| compound | space group | case | method | result | experimental value |
|---|---|---|---|---|---|
| Cd2AuNbF6 | P-31m | - | vdW-DF3-opt2 | density 6.69 g/cm³; energy above competing phases 79 meV/atom; states at Fermi level 0.08 per eV per atom | - |
| Cs₂HF | P4/mmm | - | PET-OMAD-S (machine-learned potential) | transverse speed of sound in a polycrystal 1.460 km/s; elastic Debye temperature 160.1 K | - |
| ZnLiSi | P6̄m2 | - | r2SCAN meta-GGA | volume 15.3 Å³/atom | - |
| Mg₄Cu₃NaO₁₂ | Im3̄ | - | r2SCAN meta-GGA | largest atomic moment 0.44 μB; magnetisation 0.33 T; lead of parallel spins over the best other order 5 meV per magnetic atom | - |
| hcp Mg | P6₃/mmc | biaxially strained by +0.5% in the (0001) plane | PBE+D3 | volume 22.2 Å³/atom | unstrained Mg (P63/mmc): volume 23.24 Å³/atom (diffraction) |
| CaC2-I | I4/mmm | +0.5% uniaxial strain along [110] | DFT (PBEsol) | calculated band gap 1.07 eV | - |
| ordered In₀.₅Al₀.₅As₀.₅Sb₀.₅ | P3m1 | neutral missing indium atom, 36-atom simulation cell, with respect to the elemental phases | DFT (PBEsol) | formation energy 3.06 eV | - |
| LuNi2Ge2 | I4/mmm | - | DFT (PBEsol) | elastic constant C33 211.1 GPa; elastic constant C44 52.76 GPa; Poisson's ratio (Hill average) 0.344; longitudinal speed of sound in a polycrystal 4.556 km/s; transverse speed of sound in a polycrystal 2.224 km/s; elastic Debye temperature 300.2 K | - |
| delafossite AlCuO₂ | R3̄m | P = 6 GPa | DFT (PBEsol) | bulk modulus 207 GPa | AlCuO2 (R-3m): bulk modulus 200 GPa (high-pressure X-ray diffraction) |
| MgIn2F4 | I4/mmm | - | r2SCAN, of the electrons alone, at long wavelengths | refractive index 2.021; birefringence 0.105 | - |
| SnK₂I₂F₂ | I4/mmm | - | HSE06 hybrid DFT | calculated band gap 2.95 eV | - |
| Hf2InB2 | P63/mmc | - | r2SCAN+rVV10 | density 11.21 g/cm³; energy above competing phases -32 meV/atom; cohesive energy 6.53 eV/atom; states at Fermi level 0.24 per eV per atom | - |
| Hf₃Ac₂O₉ | C2/m | - | r2SCAN meta-GGA | density 9.00 g/cm³; cohesive energy 7.45 eV/atom | - |
| AlLiCs₂P₂ | P4̄m2 | - | r2SCAN+rVV10 | volume 26.0 Å³/atom | - |
| Ti₂SiH | I4/mcm | - | r2SCAN meta-GGA | volume 12.0 Å³/atom | - |
| MgKP | P4/nmm | - | DFT (PBEsol) | lowest optical phonon at the zone centre (negative if imaginary) 107.2 cm⁻¹; mean lattice thermal conductivity at 300 K 4.161 W/(m K); lattice thermal conductivity across the c axis at 300 K 5.272 W/(m K); lattice thermal conductivity along the c axis at 300 K 1.939 W/(m K); mean lattice thermal conductivity at 300 K with a single isotope of each element 4.229 W/(m K) | - |
| BeZnSeTe | P3m1 | - | DFT-LDA | calculated smallest direct gap 1.339 eV | - |
| CaZn2Sb2 | P-3m1 | - | PET-OMAD-S (machine-learned potential) | volume 24.7 Å³/atom | volume 25.50 Å³/atom (diffraction) |
| U₂AsN₂ | I4/mmm | - | r2SCAN meta-GGA | formation energy -1.55 eV/atom | - |
| Cu₃ICl₂ | I4̄m2 | - | r2SCAN+rVV10 | density 5.04 g/cm³; energy above competing phases 39 meV/atom; cohesive energy 3.17 eV/atom | - |
| BiNiLa | F4̄3m | - | r2SCAN+rVV10 | formation energy -0.76 eV/atom | - |
| LaKS₂ | R3̄m | - | PET-OMat-S (machine-learned potential) | mean lattice thermal conductivity at 300 K 3.053 W/(m K); lattice thermal conductivity across the c axis at 300 K 3.775 W/(m K); lattice thermal conductivity along the c axis at 300 K 1.610 W/(m K); mean lattice thermal conductivity at 300 K with a single isotope of each element 3.066 W/(m K) | - |
| Rb₃As | P6₃/mmc | - | r2SCAN+rVV10 | formation energy -0.42 eV/atom | - |
| AuBaSi | Immm | - | r2SCAN meta-GGA | formation energy -0.68 eV/atom | - |